Crystal	Symmetry	Case	measured	Method	Remark	Result
Mg4CdO5	C2/m	-	-	SG4	-	cell volume per atom 10 Å3/atom
Ag2Au3Sn2	#12	119Sn Mössbauer parameters	-	r2SCAN	-	Sn isomer shift relative to CaSnO3 or SnO2 2.36 mm/s; Sn quadrupole splitting 1.28 mm/s; tin electric field gradient (Vzz) -15.4 ×10²¹ V/m²; EFG asymmetry (Sn) 0.06
GeV2O6	P42/mnm	-	-	r²SCAN+U	-	G-modulus 141 GPa; elastic modulus 358 GPa
GaAl3Sb4	#31	-	-	HSE06+D3	-	theoretical Eg^dir 1.46 eV; theoretical Eg (with SOC) 1.11 eV; density 4.72 g/cm3; formation energy with respect to competing phases 13 meV per atom
Tl3LaTb2Se6	#12	-	-	r²SCAN+rVV10 shifted to the HSE06 gap	4f levels left out	theoretical energy difference ΔE (absorption onset minus band gap) 0.96 eV; photon energy hν at the 10 per micron onset of direct absorption 3.42 eV; optical absorption coefficient for vertical transitions at a wavelength of 589 nm 0.00 per μm; maximum theoretical PV efficiency for a 0.5-micrometer-thick absorber (direct absorption only) 5.3 %
NiPaIrO6	#102	-	-	r²SCAN+U	-	E above hull 97 meV per atom; density 8.77 g/cm3; E_form (SOC) -2.131 eV atom⁻¹
CaAl2C2	#164	paired Al-on-Ca and Ca-on-Al antisites, charge: 0	-	r2SCAN	-	formation energy of a pair of neighbouring anti-site defects 5.55 eV
PtAgO2	#10	(001)-oriented surface, film thickness 19.5 Å	-	PBEsol	-	specific surface energy 0.6 J/m^2
Ce5P4S	#71	-	-	r2SCAN	-	ρλ figure of merit along the worst transport axis 44.5 ×10⁻¹⁶ Ω m²; charge-current spin polarization Pj -38 %
GeSi3	#115	-1.5% equibiaxial strain in (001)	Si0.75Ge0.25 (diamond-type random alloy, Fd-3m): highest zone-centre phonon 502 cm⁻¹ (film, 300 K, Raman scattering)	r2SCAN	without LO-TO splitting	highest phonon wavenumber at q = 0 (without LO–TO splitting) 505 cm-1
LiYO2	#62	-	-	r²SCAN + spin-orbit coupling	-	valence-band spin splitting 0.00 meV; VB spin-splitting coefficient α 0.00 eV Å; CB spin splitting 0.00 meV; spin-splitting coefficient αCB 0.00 eV Å
NaAgIn2Te4	#121	-	-	PET-OMat-S+D3(BJ) (machine-learned potential)	-	shear modulus (VRH average) 7.59 GPa; VRH-averaged elastic modulus E 21.12 GPa; C11 37.88 GPa; C12 29.96 GPa; C13 28.13 GPa; C33 44.27 GPa